Computed values

- TmNiB4 (#55): r2SCAN mean atomic volume 9.3 Å³/atom
- NiSi2 (nickel disilicide) (#123): PBEsol mean atomic volume 12.9 Å³/atom [measured: NiSi2 (Fm-3m): volume 13.17 Å³/atom (diffraction)]
- ZrCuSiAs-type LaZnAsO (#129): HSE06 mean atomic volume 19.1 Å³/atom
- Bi2O2S (bismuth oxysulfide) (#69): HSE06 mean atomic volume 17.5 Å³/atom
- TiCuGaAl (#47): PBEsol mean atomic volume 14.1 Å³/atom
- La2Ir5PtCd (#8), at 20 GPa: BEEF-vdW mean atomic volume 17.9 Å³/atom
- 2H-tantalum disulfide, no spin: r2SCAN+D4 mean atomic volume 19.7 Å³/atom [measured: TaS2 (P63/mmc): volume 19.18 Å³/atom (diffraction)]
- YAgGe (#189): r2SCAN mean atomic volume 20.7 Å³/atom
- YIr (#62): r2SCAN mean atomic volume 21.9 Å³/atom [measured: YIr (Pm-3m): volume 19.65 Å³/atom (diffraction)]
- ScCu17Ag (#160): r2SCAN mean atomic volume 12.8 Å³/atom
- AuAlTe2 (#122): revM06 mean atomic volume 30.0 Å³/atom
- Na4Mn3TaS8 (R-3m): r2SCAN mean atomic volume 19.1 Å³/atom
- Sr4CrN4 (#62): r2SCAN mean atomic volume 19.7 Å³/atom
- CsNaB10O14(OH)4 (#7): r2SCAN mean atomic volume 10.9 Å³/atom
- SrCuAs (#187): PBEsol mean atomic volume 21.8 Å³/atom
- Fe0.5Pb0.5Pt3 (Pm-3m), random alloy: r2SCAN mean atomic volume 16.0 Å³/atom